We ran r²SCAN on Sc2Mn3RhSi4 [P-4m2] and found that its site moments (Sc) is -0.06 μB and its site moments (Rh) is -0.09 μB. Experiment gives unstrained ZnS (sphalerite, F-43m) a band gap of 3.6 eV. When 15R-ZnS [R3m] (+0.75% shear strain between [1-100] and [11-20]) is calculated with MS1, the calculated smallest direct gap is 2.749 eV. We ran r2SCAN+rVV10 on Ta<sub>3</sub>Te<sub>2</sub>S<sub>4</sub> [P3m1, #156] and found that its volume is 22.3 Å³ per atom. When WO2 [Fm-3m] is calculated with r2SCAN+U, the rms displacement along one axis at 0 K (W) is 0.024 Å and the rms displacement along one axis at 0 K (O) is 0.046 Å. We ran r²SCAN on Si substituting for S (3-fold site) in chalcostibite CuSbS2 [Pnma] (1 in 16) (remark: doubtful) and found that its substitution energy is 2.48 eV. We ran HSE06 on VBPO [P4/nmm] and found that its largest spin moment on one atom is 2.271 μB. We ran r2SCAN+rVV10 on Fm-3m VH2(111) on P63/mmc K3Sb(0001) and found that its shortest distance across is 2.95 Å and its interface dipole is 2.12 eV. When LiSr<sub>2</sub>InGe<sub>2</sub> [Pnma, #62] is calculated with r²SCAN, the elastic constant (C11) is 70.3 GPa, the elastic constant (C12) is 25.1 GPa, the elastic constant (C13) is 18.8 GPa, the elastic constant (C22) is 93.0 GPa, the elastic constant (C23) is 25.8 GPa and the elastic constant (C33) is 83.4 GPa. When Cs<sub>3</sub>CaHg<sub>2</sub>F<sub>9</sub> [P-3m1, #164] is calculated with r²SCAN, the energy above hull is 0.0 meV/atom, the cohesive energy is 3.58 eV/atom, the density is 5.90 g/cm³ and the formation energy with spin-orbit coupling is -2.707 eV/atom. We ran r²SCAN on TiTc<sub>4</sub>Al [Cmmm, #65] and found that its quadrupole coupling size (Al) is 1.96 MHz and its highest NQR line (Al) is 0.585 MHz. When Sb2Se3 (orthorhombic, Pbnm setting, Pnma) is measured, the surface ionisation energy is 5.13 eV ((100) face, XPS valence band edge and secondary electron cut-off). When the (201) facet of Sb<sub>2</sub>Se<sub>3</sub> [C2/m, #12] (terminated by Se over Se and Sb, from the bulk band edges) is calculated with r2SCAN+rVV10, the surface ionization energy is 5.26 eV. We ran r²SCAN on Al2O3 [Pna21] (at 600 K) and found that its frequency below which heat is carried (50%) is 110 cm-1 and its frequency below which heat is carried (90%) is 393 cm-1.